1. Sr2Nb5O9 (001)/Au (100) stack, fit 2: r²SCAN+rVV10 work of separation 1.52 J/m², shortest distance across 3.02 Å, contact potential -3.34 eV
2. Ni (001)/CaF2 (111) interface: r²SCAN+rVV10 spacing 2.15 Å
3. LiRa2RuO6 in Fm-3m, no. 225: r2SCAN nearest neighbours (Ru–O) 1.89 Å, nearest neighbours (Li–O) 2.22 Å, nearest neighbours (Ra–O) 2.91 Å
4. TaFe4Al in F-43m, no. 216: r²SCAN + spin-orbit coupling orbital moments (spins along a, Ta) -0.044 μB, orbital moments (spins along a, Fe) 0.050 μB
5. MgTi2In2 in P4/mbm: r2SCAN mean Bader charge (Mg) 1.31 e, mean Bader charge (Ti) 0.95 e, mean Bader charge (In) -1.61 e
6. epsilon1-Cu3Ge in Pmmn, +3% biaxial strain in the (010) plane: PBEsol lowest optical phonon at the zone centre (negative if imaginary) 89.88 cm⁻¹
7. LaRu2RhB2 in Cmmm: r2SCAN interband ε2 (0.5 eV) 24, interband ε2 (0.75 eV) 29, interband ε2 (1 eV) 34, interband ε2 (1.25 eV) 31, interband ε2 (1.5 eV) 22, interband ε2 (2 eV) 16
8. RbCuHfTe2Se in Cmcm, no. 63: r²SCAN+rVV10 field gradient Vzz (Rb) 3.13 ×10²¹ V/m², field gradient's asymmetry (Rb) 0.06, quadrupole coupling size (Rb) 10.1 MHz, highest NQR line (Rb) 5.05 MHz, field gradient Vzz (Cu) 1.95 ×10²¹ V/m², field gradient's asymmetry (Cu) 0.55
9. Zr4Al3C6 in P6_3/mmc, no. 194, (10-12) slab, terminated by Al over Zr (out of 3 Zr), C (out of AlC2), Al, C (out of 4 C), AlC (out of AlC2), Zr (out of 3 Zr), C, a half layer of C, Zr, Al, 2 Zr (out of 3 Zr), C (out of AlC2), Al, 3 C (out of 4 C), AlC (out of AlC2), 2 Zr (out of 3 Zr) and C: r2SCAN outer atoms move out from slab middle (Al) -0.23 Å
10. Dy2Te4SO14 in P-1, no. 2: r2SCAN elastic constant (C24) 7.2 GPa, elastic constant (C25) 4.1 GPa, elastic constant (C26) -0.4 GPa, elastic constant (C34) 15.3 GPa, elastic constant (C35) 5.5 GPa, elastic constant (C36) 5.6 GPa
11. CuSnS3 in R-3, -2.25% uniaxial strain along [0001]: LDA (remark: doubtful: it relaxed to a cell whose proportions differ from the given one's by over 8%; without LO-TO splitting) top optical phonon 336 cm⁻¹
12. Ge2BrCl3 in C2/m, no. 12: r²SCAN+rVV10 energy above hull 50 meV/atom, cohesive energy 3.07 eV/atom, density 3.23 g/cm³
13. Ba3Pt7Au2 in R-3m: r2SCAN states at Fermi level with spin-orbit coupling 0.54 per eV per atom
14. MgTiCuZn in F-43m, no. 216, under 10 GPa pressure: WC density of states within about 0.2 eV of the Fermi level 0.502 states/eV per atom, mean Fermi velocity 4.295 10⁵ m/s
15. Ca2Zn2In in C2/m: r2SCAN states at the Fermi level per eV per atom of its element (Ca 3d) 0.60, states at the Fermi level per eV per atom of its element (Zn 3d) 0.008, states at the Fermi level per eV per atom of its element (In 5s) 0.032, states at the Fermi level per eV per atom of its element (In 5p) 0.68
16. La2Si2O7 in Pnma, no. 62: HSE06 volume 15 Å³ per atom [lab value: La2Si2O7 (P-1): volume 13.17 Å³/atom (diffraction)]